Task: estimate the r²SCAN+rVV10 result for Rb2Mn3S4 [Ibam].
Answer: energy of formation -1.3 eV/atom

Task: estimate the r²SCAN+rVV10 result for Br8 Ga2 Mg1 [C2/m, no. 12].
Answer: field gradient Vzz (Mg) 0.64 ×10²¹ V/m², field gradient's asymmetry (Mg) 0.29, quadrupole coupling size (Mg) 3.07 MHz, highest NQR line (Mg) 0.905 MHz, field gradient Vzz (Ga) -3.93 ×10²¹ V/m² and field gradient's asymmetry (Ga) 0.64

Task: estimate the evGW0 result for claudetite (As2O3) (geometry: r2SCAN-rVV10).
Answer: calculated band gap 6.2 eV
In experiments on it, the band gap is 4.0 eV (monoclinic).

Task: estimate the DFT (PBEsol) result for Ba2 Cl6 Sr1 [P-62m, no. 189] (sheared by +3% between the [1-100] and [0001] axes).
Answer: lowest optical phonon at the zone centre (negative if imaginary) 54.81 cm⁻¹, mean electronic relative permittivity 3.432 and long-wavelength refractive index (mean over directions) 1.853

Q: What does DFT (r2SCAN) give for Cu4 Ir1 Sc5 [P4/mmm, no. 123]?
A: The reflectance (450 nm) is 30 %, the reflectance (550 nm) is 38 %, the reflectance (633 nm) is 49 % and the reflectance (650 nm) is 51 %.

Task: estimate the r²SCAN+rVV10 result for AlB2-type CrB2 [P6/mmm, no. 191].
Answer: spin moment of Cr 1.88 μB
As measured, CrB2 (P6/mmm) has an ordered moment of 0.5 μB (hexagonal C32 (AlB2-type), single crystal, for Cr, neutron scattering).

Q: What does MACE-MPA-0 (machine-learned potential) give for Al2 Ga2 N1 Sb3 [C2, no. 5]?
A: The shear modulus (Hill average) is 26.24 GPa, the Young's modulus (Hill average) is 69.46 GPa, the Poisson's ratio (Hill average) is 0.323, the longitudinal speed of sound in a polycrystal is 4.471 km/s, the transverse speed of sound in a polycrystal is 2.285 km/s and the elastic Debye temperature is 265.5 K.

Task: estimate the DFT (r2SCAN) result for C2 Ti3 [P-3m1, no. 164].
Answer: bulk modulus 164 GPa

Task: estimate the DFT (r2SCAN) result for O1 Zn1 [P63mc, no. 186].
Answer: energy above hull 7 meV/atom, cohesive energy 3.79 eV/atom and density 5.73 g/cm³
When O1 Zn1 (hexagonal, P63mc) is measured, the cohesive energy is 3.7563 eV per atom (0 K). When O1 Zn1 (zincite, P63mc) is measured, the density is 5.7 g/cm³.

Q: What does DFT (r2SCAN) give for KTiIO6 [P312]?
A: The field gradient Vzz (O) is 12.6 ×10²¹ V/m², the field gradient's asymmetry (O) is 0.12, the quadrupole coupling size (O) is 7.80 MHz and the highest NQR line (O) is 2.33 MHz.

Task: estimate the hybrid DFT (HSE06) result for Al1 S6 Sn4 [Cc, no. 9].
Answer: sizes of the largest moments within atomic spheres (Sn) 0.15 μB and sizes of the largest moments within atomic spheres (S) 0.14 μB

Task: estimate the Boltzmann equation in r²SCAN result for Al4 As1 Li3 S6 [R3, no. 146] (temperature: 300).
Answer: mean lattice thermal conductivity at 300 K by the Boltzmann equation in r2SCAN 19.28 W/(m K), lattice thermal conductivity in r2SCAN at 300 K in the worst direction 19.1 W/(m K), ratio of the best direction's lattice thermal conductivity to the worst's at 300 K by the Boltzmann equation in r2SCAN 1.02, mean width of the phonons, as a share of their frequency, at 300 K by the Boltzmann equation in r2SCAN 0.74 % and share of the lattice thermal conductivity that is tunnelling between modes at 300 K by the Boltzmann equation in r2SCAN 0.73 %

Task: estimate the DFT (r2SCAN) result for Ba2PtSi [P21/m] (remark: elastically unstable).
Answer: elastic constant (C44) -0.2 GPa, elastic constant (C55) 14.9 GPa, elastic constant (C66) -1.0 GPa, elastic constant (C15) 0.0 GPa, elastic constant (C25) -2.9 GPa and elastic constant (C35) -1.1 GPa

Task: estimate the DFT (r2SCAN) result for C1 Ge1 Sc2 [P63/mmc, no. 194].
Answer: volume 17 Å³/atom

Task: estimate the DFT (r2SCAN) result for Al6 Nb1 Zr1 [P4/mmm, no. 123].
Answer: colour CIELAB (L*) 76, colour CIELAB (a*) -2, colour CIELAB (b*) -3 and colour CIELAB (C*) 4

Task: estimate the r²SCAN+rVV10 with HSE06 band edges result for a copper interstitial defect (Cu_i) in Se2 Te1 [R-3m, no. 166] (at the allowed chemical potentials that minimize its formation energy).
Answer: formation energy with Fermi level in mid gap 0.30 eV

Task: estimate the r²SCAN+rVV10 result for In2(SO4)3·5H2O [P-1].
Answer: electron mass within layers 0.67 m_e, electron density of states mass 0.63 m_e, effective density of conduction states at 300 K 1.2e+19 per cm³, distance to the next conduction band 0.79 eV, hole mass 20 m_e and hole mass within layers 45 m_e

Q: What does hybrid DFT (HSE06) give for the vacancy–chlorine complex (VW–ClS) in tungstenite (WS2) [P63/mmc, no. 194] (remark: shallow levels aren't counted)?
A: The highest stable charge is 0 e and the lowest stable charge is -2 e.

Q: What does HSE06 + SOC give for holes in As4 Cd1 Mg1 Si2 [I-4, no. 82]?
A: The highest power factor over relaxation time (300 K) is 17 ×10¹⁰ W/(m K² s), the highest power factor over relaxation time (600 K) is 44 ×10¹⁰ W/(m K² s) and the highest power factor over relaxation time (900 K) is 63 ×10¹⁰ W/(m K² s).

Q: What does DFT (r2SCAN) give for C4 Si3 Ti1 [Amm2, no. 38] ((001) in-plane biaxial strain of -1%)?
A: The lowest optical phonon at the zone centre (negative if imaginary) is 193.0 cm⁻¹, the mean lattice thermal conductivity at 300 K is 139.3 W/(m K) and the mean lattice thermal conductivity at 300 K with a single isotope of each element is 155.4 W/(m K).

Q: What does DFT (r2SCAN) give for Cs3Pt [Pnma] (remark: the magnetic order is undecided)?
A: The net moment is 0.2 μB/atom.

Task: estimate the hybrid DFT (HSE06) result for a (010)-oriented As1 B1 Ba3 S7 surface [Pnma, no. 62] (terminated by half a layer of S, with half a layer of S and Ba3BAsS3 beneath, from the bulk band edges).
Answer: surface ionization energy 6.3 eV

Task: estimate the rVV10 result for S1 Se1 Te2 Zr2 [P3m1, no. 156] (-1% strain applied along the [11-20] axis).
Answer: lowest optical phonon at the zone centre (negative if imaginary) 23.81 cm⁻¹

Q: What does DFT (r2SCAN) give for C2 Gd2 Re1 [Pnma, no. 62]?
A: The calculated band gap with spin-orbit coupling is 0.00 eV.